SevenNet-0 (machine-learned potential) predicts that ordered Sr0.5Ca0.5IrO3 (C2/m, No. 12) has a bulk modulus B of 137 GPa. In the lab, CaSnO3 (Pnma) shows a bulk modulus of 163 GPa (GdFeO3-type perovskite, isothermal, from high-pressure compression). AM05 gives orthorhombic calcium stannate a bulk modulus B of 153 GPa. r2SCAN gives the Ni-Rh-Pd compound NiRhPd2 (Cm, No. 8) a bulk modulus B of 199 GPa. r2SCAN gives the lanthanum indium carbide La3InC (Pm-3m, No. 221) a bulk modulus B of 59 GPa. r2SCAN gives Zr2SbO6 (Cc, No. 9) a bulk modulus B of 159 GPa. r2SCAN+rVV10 gives spinel Y2CdSe4 (Fd-3m) a bulk modulus B of 60 GPa. r2SCAN+U+rVV10 predicts that the thallium vanadium chloride Tl5V3Cl12 (P-62m, No. 189) has a bulk modulus B of 29 GPa. r2SCAN gives the Y-Au-Ga compound Y6Au5Ga (Immm, No. 71) a bulk modulus B of 90 GPa. r2SCAN+rVV10 gives ordered Ba1.5Ca0.5PCl (Cm, No. 8) a bulk modulus B of 30 GPa. r2SCAN gives the Sr-Ir-Ga compound Sr4Ir2Ga3 (C2/m, No. 12) a bulk modulus B of 44 GPa. r2SCAN predicts that Cu7Zn9 (Pm-3m) has a bulk modulus B of 131 GPa. r2SCAN+U+rVV10 gives nickel tellurite (Pnma, No. 62) a bulk modulus B of 124 GPa. rVV10 gives TiPt2S2Se4 (P3m1, No. 156) a bulk modulus B of 45 GPa. Experimentally, CdGa2Se4 (I-4) has a bulk modulus of 41.5 GPa (experimental value quoted from Grzechnik et al.). r2SCAN predicts that defect chalcopyrite CdGa2Se4 (I-4) has a bulk modulus B of 38 GPa. r2SCAN gives Ti3Ni4Bi2Sb2 (I-42m) a bulk modulus B of 117 GPa. r2SCAN predicts that HfTaZnGa4Ge (Pmm2, No. 25) has a bulk modulus B of 129 GPa.